First-principles data

Task: estimate the r²SCAN result for Ta2MoRh in Fm-3m.
Answer: relative increase in electrical resistivity with temperature at 300 K 0.36 % per K, 77 K resistivity 5.2 uOhm cm, lowest 8 nm nanowire resistivity among the three axes at 300 K 41 uOhm cm, current-weighted electron mean free path at 300 K 3.3 nm, τ_Drude (300 K) 5.7 fs and Wiedemann–Franz electronic thermal conductivity at 300 K 24 W m-1 K-1

Q: What does r²SCAN with HSE06 band edges give for a Cd-on-Bi antisite defect (Cd_{Bi}) in Ag3BiCd2O6 in C2/m (remark: further charges may be stable)?
A: The no. of unpaired electrons for defect charge 0 is 1.

Task: estimate the r²SCAN result for Mn2Cr13S20 in P-1.
Answer: Mn 3d projected DOS at the Fermi level (states/eV per Mn atom) 0.034, Cr 3d projected DOS at the Fermi level (states/eV per Cr atom) 0.22 and S 3p projected DOS at the Fermi level (states/eV per S atom) 0.045

Task: estimate the r²SCAN+rVV10 result for K2MgH4(001) on a WSe2(0001) substrate.
Answer: W_sep 0.28 J m⁻², shortest nearest-neighbour distance across the interface 3.45 Å and interfacial dipole -0.54 eV

Task: estimate the r²SCAN+U result for Y5Co2O12 in P1.
Answer: magnetic moment 0.00 μB/atom

Task: estimate the MS-PBEl result for Cd3Zn3Se5Te in P3m1.
Answer: electron band mass 0.09 m0

Q: What does HSE06 give for Nd on Mg's site in chalcopyrite MgSiAs2 in I-42d (remark: 4f levels left out)?
A: The charge-state transition level (+1/0) referenced to the VBM is 1.74 eV and the charge-state transition level (+1/0) under the CBM is 0.07 eV.

Task: estimate the r²SCAN+rVV10 result for CsSn2Br5 in I4/mcm.
Answer: conduction-band density-of-states effective mass 1.1 m0, effective conduction band density of states (300 K) 3e+19 cm⁻³, gap to the next-higher conduction band 0.45 eV, valence-band hole effective mass 2.8 m0, hole DOS effective mass 6.1 m0 and valence-band effective DOS at 300 K 3.7e+20 cm⁻³

Task: estimate the r²SCAN+SOC result for 4H-germanium (remark: The undoped crystal's own electrons and holes change the coefficient by 10 μV/K or more up to 10¹⁸ per cm³ at 300 K, up to 10¹⁹ at 600 K and up to 10²⁰ at 900 K, and the second set's often at heavier doping and lower temperature too. Those values, of which some even have their sign reversed, hang on the gap, and on giving electrons and holes the same relaxation time. r2SCAN usually makes a gap too narrow).
Answer: a-axis electrical conductivity per relaxation time σ/τ of the undoped material at 300 K 0.045 ×10¹⁸ per Ω m s, a-axis electrical conductivity per relaxation time σ/τ of the undoped material at 600 K 0.71 ×10¹⁸ per Ω m s, a-axis electrical conductivity per relaxation time σ/τ of the undoped material at 900 K 2.5 ×10¹⁸ per Ω m s, intrinsic electrical conductivity in the c direction divided by the relaxation time at 600 K 0.20 ×10¹⁸ per Ω m s and intrinsic electrical conductivity in the c direction divided by the relaxation time at 900 K 1.1 ×10¹⁸ per Ω m s

Q: What does r²SCAN give for PrPdP in P63/mmc?
A: The unscreened plasma frequency is 2.73 eV, the rms Fermi velocity ⟨v_F²⟩^(1/2) is 4.58 ×10⁵ m/s, the resistivity–mean free path product (ρλ) is 34.8 ×10⁻¹⁶ Ω m², the minimum plasma energy ħω_p is 1.47 eV, the largest intraband plasma frequency is 3.17 eV and the product of bulk resistivity and mean free path (ρ_0λ) along the optimal axis is 27.2 ×10⁻¹⁶ Ω m².

Task: estimate the r²SCAN+rVV10 result for a-In-W-Zn-O (cation ratio In:W:Zn = 71:16:13) (remark: a learned potential made the glass; this method failed its lab check; its conductivities tend to be low).
Answer: AF thermal conductivity at 300 K 0.716 W m-1 K-1 and thermal diffusivity at 300 K 0.294 mm²/s

Task: estimate the r²SCAN with HSE06 band edges result for Sm on Pt's site in β-PtO2 in Pnnm (in equilibrium with the phases into which the crystal would decompose).
Answer: defect formation energy at mid-gap 3.06 eV

Q: What does r²SCAN+U give for LiMgCrO4 in Cmcm?
A: The heat of formation is -2.31 eV per atom.

Task: estimate the HSE06 result for SnGeS3 in P21/c.
Answer: calculated band-gap energy 2.17 eV
When it is measured, the band gap is 2.23 eV.

Task: estimate the r²SCAN result for silica in P213.
Answer: heat of formation -3.01 eV per atom
In experiments on SiO2 (alpha quartz, P3121), the formation enthalpy is -910.94 kJ/mol, or -3.1471 eV/atom.

Q: What does r²SCAN give for BaLaRuIn2 in P4/mmm?
A: The heat of formation is -0.45 eV per atom.

Task: estimate the r²SCAN+U shifted to the HSE06 gap result for LiAgNiF4 in Imma.
Answer: refractive index along the a axis at 589 nm 1.58, index of refraction along b at a wavelength of 589 nm 1.57 and refractive index for 589 nm light polarised parallel to the c-axis 1.57

Q: What does r²SCAN give for a-(Al0.76Y0.24)2O3 (remark: a learned potential made the glass)?
A: The low-frequency dielectric constant is 11.287.

Task: estimate the r²SCAN result for ordered In0.6Al0.4P0.4Sb0.6 in R3m (biaxially strained by +3% in the (0001) plane, cell otherwise fixed).
Answer: strain-induced change in total energy 20.70 meV atom⁻¹ and avg. in-plane stress (+ = tension) 3.563 GPa

Task: estimate the r²SCAN shifted to the HSE06 gap result for Ba3ZnTiWO9 in P63mc.
Answer: long-wavelength refractive index 2.09, electronic part of the relative permittivity (ε_el) 4.38, refractive index at a wavelength of 589 nm 2.14, birefringence in the long-wavelength limit 0.012, refractive-index anisotropy at 589 nm 0.012 and Abbe number 29

Task: estimate the DFT (r²SCAN) result for Rb2NaMnF6 in I4/mmm (start: r²SCAN).
Answer: E_g (r2SCAN starting point of G0W0) 1.07 eV

Q: What does r²SCAN give for BaRh2BiSb in P21/m?
A: The width of the energy range where the principal components of Re ε differ in sign is 0.00 eV and the absorptive part ε_2 of the interband dielectric function averaged from 800 to 2500 nm is 35.

Q: What does HSE06 give for Ag2AlBS4 in I-4 (-1.5% biaxial strain in the (001) plane)?
A: The calculated band-gap energy is 3.29 eV.

Task: estimate the r²SCAN+rVV10 result for SnBiSb2 in R-3m.
Answer: Sn 5s projected DOS at the Fermi level (states/eV per Sn atom) 0.16, Sn 5p projected DOS at the Fermi level (states/eV per Sn atom) 0.24, Bi 6s projected DOS at the Fermi level (states/eV per Bi atom) 0.063, Bi 6p projected DOS at the Fermi level (states/eV per Bi atom) 0.34, Sb 5s projected DOS at the Fermi level (states/eV per Sb atom) 0.035 and Sb 5p projected DOS at the Fermi level (states/eV per Sb atom) 0.54